Calculated properties

BeCuCo3Si3(10-11) surface in R3, spin-restricted by r²SCAN -> surface energy per unit area 2.05 J/m2
N2H8MgF4 in P2_1/c by r²SCAN+rVV10 -> elastic constant C46 -2.7 GPa
In3FeMn2 in P4/mmm by r²SCAN -> total magnetic moment per atom 0.44 μ_B/atom
ScAgSe2 in P2_12_12_1 by r²SCAN -> average volume per atom 22.3 Å³/atom
U2CsO4F5 in Cmcm by r²SCAN shifted to the HSE06 gap with spin–orbit coupling -> absorption threshold for vertical transitions at α = 1 μm⁻¹ 4.80 eV, calculated offset of the absorption onset above the band gap 0.43 eV, absorption threshold for vertical transitions at α = 10 μm⁻¹ 6.19 eV, linear absorption coefficient (direct transitions, 589 nm) 0.00 per μm, ideal solar cell efficiency for a 0.5 μm thick absorber with direct absorption only 0.0 %
Zn2Cr4CAs in P-3m1 by PET-OMat-S (machine-learned potential) -> lowest optical phonon frequency at Γ (imaginary shown as negative) 67.65 cm^-1
beta-Si3N4, Mg dopant on a Si site (MgSi) by HSE06 -> total spin moment for q = 0 2 Bohr magnetons, total spin moment for q = -1 1 Bohr magnetons, total spin moment for q = -2 0 Bohr magnetons
SrCaSn(100) on CaAl4O7(100) by r²SCAN+rVV10 -> work of separation 1.39 J/m2, shortest nearest-neighbor distance across the interface 2.23 Å, potential step due to the interface dipole -0.39 eV
Tl5Te2Cl in I4/mcm, (001) surface, ending in half a plane of Cl over 2 Tl, from the bulk band edges by HSE06 -> surface electron affinity 3.71 eV
Mg2CaN2(0001) surface in P-3m1 by r²SCAN -> surface energy per unit area 0.95 J/m2
Si2Te in Cmcm by r²SCAN+rVV10 -> real part of the dielectric constant at a wavelength of 633 nm 13, imaginary relative permittivity (2nk) at 633 nm 1.9
ZrBa6S8 in Fm-3m, negative charge carriers (e⁻) by HSE06 with spin–orbit coupling -> S (600 K, doping 1e+18 cm⁻³) -635 uV/K, S (600 K, doping 1e+19 cm⁻³) -437 uV/K, S (600 K, doping 1e+20 cm⁻³) -244 uV/K, S (600 K, doping 1e+21 cm⁻³) -85 uV/K
Tl2YScS4 in P2/m by r²SCAN+rVV10 -> average volume per atom 24.3 Å³/atom
AlGa2Co3 in P4/mmm by r²SCAN -> electric field gradient V_zz at Ga 0.12 ×10²¹ V/m², quadrupole asymmetry parameter for gallium 0.00, modulus of the gallium nuclear quadrupole coupling e²Qq/h 0.491 MHz, highest ν_NQR(Ga) 0.245 MHz, electric field gradient V_zz at Al 0.58 ×10²¹ V/m², quadrupole asymmetry parameter for aluminum 0.00
hureaulite (Mn5(HPO4)2(PO4)2·4H2O) by r²SCAN+U -> convex hull distance ΔE_hull 0.0 meV/atom, ρ 3.19 g/cm^3; vs measured: density 3.185 g/cm³ (hureaulite, single crystal, natural mineral, yellow crystals, specific gravity)
CaPO3F·2H2O in P-1 by r²SCAN+rVV10 -> density of states effective mass of holes 12 m0, effective valence band density of states (300 K) 1e+21 per cm³, energy separation between the two highest valence bands 0.07 eV
AlGa2RuBa in P4/mmm by r²SCAN -> electric field gradient V_zz at Al -6.93 ×10²¹ V/m², quadrupole asymmetry parameter for aluminum 0.00, modulus of the aluminum nuclear quadrupole coupling e²Qq/h 24.6 MHz, highest ν_NQR(Al) 7.37 MHz
GaRh2Y4 in R-3m by r²SCAN -> width of the hyperbolic region 0.00 eV, average interband contribution to Im(ε) in the 800–2500 nm range 34
InTi3O in Cmcm by r²SCAN (remark: without LO-TO splitting) -> top zone-centre optical mode 554 cm^-1
amorphous La0.53Ti0.33Si0.14Ox by r²SCAN+rVV10 (remark: a learned potential made the glass) -> harmonic heat capacity at 100 K 0.193 kJ/(kg K), harmonic heat capacity at 150 K 0.280 kJ/(kg K), harmonic heat capacity at 200 K 0.345 kJ/(kg K), harmonic heat capacity at 250 K 0.393 kJ/(kg K), harmonic heat capacity at 300 K 0.428 kJ/(kg K), harmonic heat capacity at 400 K 0.474 kJ/(kg K)
PdRu3Ti8 in P4/mmm by r²SCAN -> d_NN(Ti–Ru) 2.64 Å, d_NN(Ti–Pd) 2.73 Å
rock-salt TiN by r²SCAN -> highest phonon frequency at q = 0 for the cell used in the calculation 564.1 cm^-1, Voigt-Reuss-Hill Poisson ratio ν_VRH 0.220, polycrystalline longitudinal sound velocity 10.26 km/s, transverse sound velocity v_t of the polycrystalline aggregate 6.145 km/s, θ_D from the mean sound velocity 954.9 K; vs measured: Poisson's ratio 0.22, longitudinal speed of sound 9.4 km/s (Brillouin scattering), transverse speed of sound 5.72 km/s (Brillouin scattering), Debye temperature 650 K
PdRb2C2(10-10) surface in P-3m1, top layer Rb, then PdC2, from the bulk band edges by r²SCAN -> surface electron affinity 0.43 eV
PtRhRu in Pmmn by r²SCAN -> density of states at the Fermi level 1.17 per eV per atom
Hf7TaN4 in P3m1, (0001)-plane biaxial strain: +1.6% by PBEsol -> density of states within about 0.4 eV of the Fermi energy 0.594 states/eV per atom, strain energy per atom 9.118 meV/atom, average in-plane stress (tensile positive) 6.049 GPa
BiSbTe3 in P2/m by r²SCAN with spin–orbit coupling -> spin splitting of the valence band 0.00 meV, spin-splitting parameter α of the valence band 0.00 eV Å, spin splitting of the conduction band 0.00 meV, spin-splitting coefficient α for conduction electrons 0.00 eV Å
Ni(001) on MgGa2O4(001) (spinel structure) by r²SCAN+rVV10 (remark: this method failed a lab check: a work of adhesion's change between two substrates) -> work of separation 1.26 J/m2, effective work of adhesion min(W_sep, 2γ_metal) 1.26 J/m2, Young contact angle θ_Y 125 °
chalcopyrite-type LiPN2 by a model fitted to full electron-phonon transport (PBEsol, on bands fitted to HSE06's) -> peak directionally averaged thermoelectric power factor for electrons, predicted by a model fit to full matrix elements 9.7 μW/(cm K²)
Co9CrSc2 in P4/mmm by PET-OMat-S (machine-learned potential) -> lowest optical phonon frequency at Γ (imaginary shown as negative) 85.68 cm^-1
BaAlNbO5 in C2/c, Er on Ba's site by HSE06 (remark: further charges may be stable; 4f levels left out) -> transition level ε(1+/0) measured from the VBM 3.99 eV, donor ionization energy (1+/0) 0.49 eV
TiBa2OF6 in Cc by r²SCAN -> strongest IR peak position 660 cm^-1, intensity of the strongest infrared line 1642 km/mol, IR intensity summed over all modes 5069 km/mol, ω_LO,max 912 cm^-1
Y2OS2 in Cmc2_1 by r²SCAN (remark: doubtful: it includes the strain energy of another functional's geometry) -> ΔH_f -2.95 eV atom⁻¹